The element tantalum has an atomic electron affinity of 0.33 eV.

In the gas phase, tungsten has an atomic electron affinity of 0.82 eV as a free atom.

Rhenium has an atomic electron affinity of 0.060 eV.

The atomic electron affinity of osmium is 1.08 eV.

Tables give the atomic electron affinity of iridium as 1.56 eV.

The atomic electron affinity of platinum is 2.13 eV.